{"formula": "NaO", "sg": "Immm", "xc": "DFT-PBEsol", "lowest zone-centre optic mode frequency (negative when imaginary) [1/cm]": 192.5, "orientation-averaged linear thermal expansion coefficient α_L(300 K) [×10⁻⁶ K⁻¹]": 27.78, "average Grüneisen parameter at room temperature": 1.495, "heat capacity C_p at room temperature [k_B per atom]": 2.657, "S(298.15 K) [k_B per atom]": 2.875, "lab value": "Na2O2 (P-62m): linear thermal expansion coefficient 29.9 10⁻⁶/K (295 to 673 K, variable-temperature powder diffraction), heat capacity 89.2 J/(mol K) (298.15 K, evaluated compilation); Na2O2 (hexagonal, P-62m): standard entropy 95 J/(mol K) (298 K)"}
{"formula": "Si–Al–O–N glass (35 at.% Si, 5.2 at.% Al, 23.3 at.% O and 36.4 at.% N)", "xc": "r2SCAN+rVV10", "remark": "a learned potential made the glass", "vibrational entropy S_vib at room temperature [k_B per atom]": 1.34, "zero point energy E_ZP [meV/atom]": 108}